DFT results

C13H10BrN3O3 (P-1)
functional: r²SCAN+rVV10 shifted to the HSE06 gap
onset of direct absorption at 1 per μm: 3.76 eV
calculated onset above band gap: 0.13 eV
onset of direct absorption at 10 per μm: 3.97 eV
direct absorption at 589 nm: 0.00 per μm
efficiency of an ideal solar cell 0.5 μm thick by direct absorption: 0.4 %

TiRu(100) [Pm-3m] grown on Ca4Bi2O(001) [I4/mmm]
functional: r²SCAN+rVV10
remark: this method failed a lab check: work of separation
work of separation: 1.77 J/m²

Sc9In2Ga (P4/mmm)
functional: DFT (r2SCAN)
electrons per atom (filled shells, Ga 4s): 1.3
band centre from the Fermi level (filled shells, Ga 4s): -6.35 eV
electrons per atom (filled shells, Ga 4p): 2.9
band centre from the Fermi level (filled shells, Ga 4p): -1.88 eV

Ga3Ge4La2 (Cmce)
functional: DFT (r2SCAN)
plasma frequency: 3.28 eV
rms Fermi velocity: 5.99 ×10⁵ m/s
resistivity times mean free path: 30.8 ×10⁻¹⁶ Ω m²
lowest plasma frequency: 1.26 eV
highest plasma frequency: 4.75 eV
resistivity times mean free path along best axis: 17.0 ×10⁻¹⁶ Ω m²

BiHf3 (Cmcm)
functional: DFT (r2SCAN)
mean Bader charge (Hf): 0.42 e
mean Bader charge (Bi): -1.27 e

L12 Rh3Ta (Pm-3m)
functional: DFT (r2SCAN)
rms displacement along one axis at 0 K (Ta): 0.028 Å
rms displacement along one axis at 0 K (Rh): 0.031 Å

Cu2In2NiRhZr2 (P-4m2)
functional: hybrid DFT (HSE06)
density of states within about 0.2 eV of the Fermi level: 0.472 states/eV per atom

CaO11Ti5 (Pnma)
functional: hybrid DFT (HSE06)
calculated band gap: 4.3 eV

AlScSnZn (Pmmm)
functional: DFT (r2SCAN)
elastic constant (C44): 49.7 GPa
elastic constant (C55): 42.5 GPa
elastic constant (C66): 43.7 GPa

F7K3Si (P4/mbm), p-type conduction
functional: HSE06+SOC
remark: The holes are so heavy that they may hop rather than move in bands, which the calculation assumes
highest power factor over relaxation time (300 K): 16 ×10¹⁰ W/(m K² s)
highest power factor over relaxation time (600 K): 15 ×10¹⁰ W/(m K² s)
highest power factor over relaxation time (900 K): 13 ×10¹⁰ W/(m K² s)

Al4CaGd2O12Si (I41/acd)
functional: an estimate of Ce³⁺'s light (r²SCAN+U ΔSCF and a learned potential's force constants, scaled to measurement)
estimated energy of Ce³⁺'s 5d-4f emission: 2.39 eV

Rh2SnTa (I4/mmm), 119Sn Mössbauer spectrum
functional: DFT (r2SCAN)
isomer shift against CaSnO3 or SnO2 (Sn): 1.24 mm/s
quadrupole splitting (Sn): -0.86 mm/s
field gradient Vzz (Sn): 10.4 ×10²¹ V/m²
field gradient's asymmetry (Sn): 0.00